Calculated properties

r²SCAN+rVV10 run on monoclinic NbS2I2 (C2/m, #12) finished: quadrupole coupling size (I) = 678 MHz, highest NQR line (I) = 188 MHz
SevenNet-0 (machine-learned potential) run on rhombohedral Ba3Cr2O8 (barium chromate(V)) (R-3m, #166) finished: volume = 16 Å³/atom; vs expt.: volume = 15.68 Å³/atom (296 K, diffraction)
r²SCAN+rVV10 run on monoclinic HgRbGeSe3 (C2/m, #12) finished: energy above hull = 42 meV/atom, cohesive energy = 2.90 eV/atom, density = 5.50 g/cm³, formation energy with spin-orbit coupling = -0.618 eV/atom
r²SCAN run on rhombohedral HgMgO2 (R-3m, #166), neutral O vacancy (VO) finished: change of the net moment by a vacancy = 0.00 μB
HSE06 with spin–orbit coupling run on interface of ZnTe with AlAsSb (75% Sb) grown on GaSb(110) finished: hole barrier from the first layer into the second = -0.317 eV, calculated first layer's gap = 1.953 eV, calculated second layer's gap = 1.462 eV
HSE run on bixbyite indium sesquioxide, In-site Bi (BiIn), site 24d at 0.28 0 0.25 (remark: further charges may be stable) finished: zero phonon line (hole capture at charge +1) = 1.52 eV, relaxation energy (hole capture at charge +1) = 0.93 eV, mean phonon energy (hole capture at charge +1) = 62 meV, lower bound on the Huang Rhys factor (hole capture at charge +1) = 14.9, classical barrier to nonradiative capture (hole capture at charge +1) = 0.10 eV
r²SCAN run on Ba8SrIn4N (I4/m) finished: plasma frequency = 1.39 eV, rms Fermi velocity = 2.15 ×10⁵ m/s, resistivity times mean free path = 64.4 ×10⁻¹⁶ Ω m², lowest plasma frequency = 1.36 eV, highest plasma frequency = 1.43 eV, resistivity times mean free path along best axis = 53.5 ×10⁻¹⁶ Ω m²
r²SCAN+rVV10 run on monoclinic BiSbF8 (P21/m, #11) finished: elastic constant (C46) = -1.0 GPa
r²SCAN+rVV10 run on rhombohedral PbSb2Te4 (R-3m, #166) finished: energy above hull = 7 meV/atom, cohesive energy = 2.90 eV/atom, density = 6.87 g/cm³, formation energy with spin-orbit coupling = -0.196 eV/atom
GGA-PBEsol run on tetragonal In4Cu3Ti (P4/mmm, #123) finished: calculated band gap = 0.0 eV
r²SCAN run on monoclinic GdKP4O12 (C2/c, #15), at 300 K finished: frequency below which heat is carried in 100 nm grains (50%) = 61 cm-1, frequency below which heat is carried in 100 nm grains (90%) = 475 cm-1
r²SCAN run on orthorhombic BaGe2O5 (barium digermanate) (Cmce, #64) finished: rms displacement at 298 K (O, a) = 0.076 Å, rms displacement at 298 K (O, b) = 0.074 Å, rms displacement at 298 K (O, c) = 0.081 Å
r²SCAN+rVV10 run on film of Ba3As2O8(0001) on SnWO4(010) finished: work of separation = 0.528 J/m², shortest distance across = 2.17 Å, interface dipole = -1.28 eV
r²SCAN with spin–orbit coupling run on hexagonal Ge2Sb2Te5 (P-3m1) (remark: The undoped crystal's own electrons and holes change the coefficient by 10 μV/K or more up to 10¹⁸ per cm³ at 300 K, up to 10¹⁹ at 600 K and up to 10²⁰ at 900 K, and the second set's often at heavier doping and lower temperature too. Those values hang on the gap, and on giving electrons and holes the same relaxation time. r2SCAN usually makes a gap too narrow. HSE06 gives these bands a gap of 0.25 eV) finished: undoped conductivity over relaxation time (a, 600 K) = 1.7 ×10¹⁸ per Ω m s
r²SCAN run on rhombohedral Al3FeTa2 (R-3m, #166) finished: mean energy of a set of vacancies = 2.49 eV
HSE06 with spin–orbit coupling run on alpha-magnesium pyrovanadate, electrons (remark: The electrons are so heavy that they may hop rather than move in bands, which the calculation assumes) finished: Seebeck coefficient at 900 K (doping 1e+18 per cm³) = -908 μV/K, Seebeck coefficient at 900 K (doping 1e+19 per cm³) = -710 μV/K, Seebeck coefficient at 900 K (doping 1e+20 per cm³) = -511 μV/K, Seebeck coefficient at 900 K (doping 1e+21 per cm³) = -313 μV/K